Computed values

Formula & Space group & Method & Bulk modulus [GPa] & expt. \\
\hline
Cd2Hg3STe4 & Cm & DFT (PBEsol) & 44 & - \\
GeVO4 & I41md & r²SCAN+U & 259 & - \\
BaPtAs2 & P2/m & MACE-MPA-0 (machine-learned potential) & 52 & - \\
SrPd5 & P6/mmm & DFT-LDA & 146 & - \\
aluminum orthoarsenate (AlAsO4) & I-4 & r2SCAN meta-GGA & 23 & AlAsO4 (low-quartz type, P3121): bulk modulus 36 GPa (single crystal, single-crystal X-ray diffraction in diamond-anvil cell) \\
La2Rh4Sn3Sb & P-4m2 & r2SCAN meta-GGA & 120 & - \\
Gd3Sc2Al3O12 & Ia-3d & r2SCAN meta-GGA & 169 & bulk modulus 191.6 GPa (garnet) \\
IrPt3Zn4 & P4/mmm & r2SCAN meta-GGA & 203 & - \\
Ge3As2P & C2/m & r²SCAN+rVV10 & 35 & - \\
SrIr2In2 & I4/mmm & BEEF-vdW & 88 & - \\
Ba3Zn2Ga3 & C2/m & r2SCAN meta-GGA & 32 & - \\
MnP-type cobalt monophosphide & - & PET-OMat, Reuss's bound at 300 K, on a structure that the potential relaxed and DFT didn't & 178 & - \\
BaSnTeO6 & P-31c & r2SCAN meta-GGA & 94 & - \\
Sc8PtGa2 & C2/m & r2SCAN meta-GGA & 73 & - \\
Zr5Al3P & P63/mcm & r2SCAN meta-GGA & 108 & - \\
Bi4O5Br2 & P21 & r2SCAN meta-GGA & 36 & - \\
LaYH4 & R-3m & r2SCAN meta-GGA & 73 & - \\
NaVO(AsO4) & P21/c & r²SCAN+U & 88 & - \\
PdPtBi2 & P-3m1 & r2SCAN meta-GGA & 107 & - \\
Zr4NiRu & I422 & r2SCAN meta-GGA & 119 & - \\
Ti5Zn3 & P4/mmm & r2SCAN meta-GGA & 120 & - \\
MgMnZn6 & Pmm2 & r2SCAN meta-GGA & 80 & - \\
Hf2Zn3Al & Pmm2 & r2SCAN meta-GGA & 124 & - \\
NaGdCd10O8S4 & P1 & r2SCAN meta-GGA & 69 & - \\